[rVV10] CdZn₅S₅Se (Cm), neutral Se-on-S antisite (site 3 of 5), supercell of 36 atoms: calculated maximum gap around the Fermi energy = 1.199 eV, calculated HOMO-LUMO gap = 1.199 eV
[r2SCAN50] Cu₃VSe₂Te₂ (Cmm2) (remark: doubtful: the cells may be in different spin or electronic states, so their differences needn't come from the stated change): calculated maximum gap around the Fermi energy = 3.053 eV, calculated HOMO-LUMO gap = 3.053 eV
[LAK] MgCdSSe (Cm), neutral Mg vacancy defect (next to 1 S and 3 Se), supercell of 36 atoms: calculated maximum gap around the Fermi energy = 2.176 eV, calculated HOMO-LUMO gap = 0.000 eV
[DD-r2SCANH] CrN2 (P63/mmc), W substituting for Cr, 1 in 18: calculated maximum gap around the Fermi energy = 0.778 eV, calculated HOMO-LUMO gap = 0.778 eV
[GGA-PBEsol] β-zinc diphosphide (P2₁/c), Bi at the Zn position (site 1 of 2), on 1 of 16 sublattice sites: calculated maximum gap around the Fermi energy = 0.211 eV, calculated HOMO-LUMO gap = 0.000 eV [experiment: undoped ZnP2 (beta, monoclinic, P21/c): band gap 1.6 eV (exciton optical spectroscopy)]
[GGA-PBEsol] InGaAl3N5 (Imm2): calculated maximum gap around the Fermi energy = 1.960 eV, calculated HOMO-LUMO gap = 1.960 eV
[r2SCAN0] SrMnTeO₆ (P312), neutral native Sr interstitial, supercell of 27 atoms: calculated maximum gap around the Fermi energy = 4.097 eV, calculated HOMO-LUMO gap = 4.097 eV, total spin magnetic moment of the cell = 11 Bohr magnetons, largest atomic spin magnetic moment = 3.494 Bohr magnetons
[DSH] SrCa3O4 (Pm-3m), Rb substituting for Sr, 1 in 8 (remark: doubtful: the k-mesh, or the interpolation on it, may be too coarse): calculated maximum gap around the Fermi energy = 3.561 eV
[GGA-PBEsol] Pb₇S₂Se₃Te₂ (P-1), neutral Te-on-Se antisite (site 2 of 2), supercell of 28 atoms: calculated maximum gap around the Fermi energy = 0.234 eV, calculated HOMO-LUMO gap = 0.234 eV
[HSE] InGaTe₃ (P1): calculated maximum gap around the Fermi energy = 1.047 eV, calculated HOMO-LUMO gap = 1.047 eV
[HSE] γ-Ba₄Ta₂O₉ (P6₃/m), Sn at the Ta position, on 1 of 4 sublattice sites: calculated maximum gap around the Fermi energy = 4.856 eV, calculated HOMO-LUMO gap = 0.297 eV, total spin magnetic moment of the cell = 1 Bohr magnetons, largest atomic spin magnetic moment = 0.209 Bohr magnetons
[TM] Ga₁₅Al₉Se₁₂P₂S₁₀ (Cm), close dopant pair: calculated maximum gap around the Fermi energy = 0.868 eV, calculated HOMO-LUMO gap = 0.868 eV
[HSE] BiSO (I4/mmm), neutral O vacancy, 30-atom cell: calculated maximum gap around the Fermi energy = 0.899 eV, calculated HOMO-LUMO gap = 0.899 eV
[TASK] InGa₃PAs₃ (Pmm2), neutral As-on-In antisite, supercell of 32 atoms: calculated maximum gap around the Fermi energy = 0.631 eV, calculated HOMO-LUMO gap = 0.631 eV
[DFT-LDA] Ga₂Al₃N₅ (C2/m), O at the N position (site 2 of 3), on 1 of 20 sublattice sites: calculated maximum gap around the Fermi energy = 2.091 eV, calculated HOMO-LUMO gap = 0.000 eV [experiment: Ga2Al3N5 (alloy, P63mc): band gap 5.0 eV (film, 10 K, band-edge photoluminescence peak)]
[TASK] CdHg2Zn3Se6 (Pmm2), neutral Hg vacancy (site 2 of 2), 24-atom cell: calculated maximum gap around the Fermi energy = 1.504 eV, calculated HOMO-LUMO gap = 0.000 eV